Reported measurements

Measurements on La2InCuSe5 (Pnma, Z = 4, 295 K, diffraction) yield a cell volume of 873.3 Å³. Measurements on Ni3P (tI32, I-4, Z = 8) yield a cell volume of 351.6 Å³. Measurements on Cs3Bi2Cl9 (trigonal high-temperature modification, P-3m1, Z = 1, single crystal, 298 K, single-crystal X-ray diffraction) yield a cell volume of 482 Å³. By experiment, one obtains for SrTh2Se5 (P21/c, 32 atoms per cell, 113 K, diffraction) a cell volume of 852.4 Å³. Measurements on LiPb (CsCl type, Pm-3m, 2 atoms per cell) yield a cell volume of 43.61 Å³. Measurements on AlCr2B2 (Cmmm, 10 atoms per cell, powder X-ray diffraction) yield a cell volume of 96.58 Å³. Measurements on S (P2/c, 32 atoms per cell, diffraction) yield a cell volume of 838.8 Å³. Measurements on Zr5Sb3Cu (Hf5Sn3Cu type, P63/mcm, 18 atoms per cell) yield a cell volume of 364.3 Å³. By experiment, one obtains for Ge (BC8, Ia-3, 16 atoms per cell, 298 K, metastable, recovered from high pressure, powder X-ray diffraction) a cell volume of 333.1 Å³. By experiment, one obtains for C3H7O2N (P212121, Z = 4, 81 K, diffraction) a cell volume of 431.1 Å³. Measurements on HoMn6Sn6 (P6/mmm, Z = 1) yield a cell volume of 238.7 Å³. By experiment, one obtains for Mg2GeO4 (spinel, Fd-3m, Z = 8, high-pressure form) a cell volume of 562.5 Å³.